compound; space group; case; functional; result; measured
Na2CuSb2; C2/m; -; r²SCAN+rVV10; "energy above hull 31 meV/atom; cohesive energy 2.72 eV/atom; states at Fermi level 0.29 per eV per atom; unenhanced Sommerfeld coefficient 3.45 mJ/(mol K²); density 4.87 g/cm³; formation energy with spin-orbit coupling -0.321 eV/atom"; -
CaIr2Al5; Immm; -; DFT-r2SCAN; "energy above hull 99 meV/atom; cohesive energy 5.02 eV/atom; states at Fermi level 0.42 per eV per atom; unenhanced Sommerfeld coefficient 7.92 mJ/(mol K²); density 6.45 g/cm³; formation energy with spin-orbit coupling -0.726 eV/atom"; -
YCo2Si2; I4/mmm; -; DFT-r2SCAN; "energy above hull 0.0 meV/atom; cohesive energy 5.34 eV/atom; states at Fermi level 0.42 per eV per atom; unenhanced Sommerfeld coefficient 5.00 mJ/(mol K²); density 6.05 g/cm³"; -
rhombohedral perovskite LaNiO3; -; +1.2% uniaxial strain along [1-100]; PBEsol+DMFT; electronic heat capacity coefficient γ 9.025 mJ/(mol K²); LaNiO3 (R-3c): Sommerfeld coefficient 11.7 mJ/(mol K²) (on a single crystal)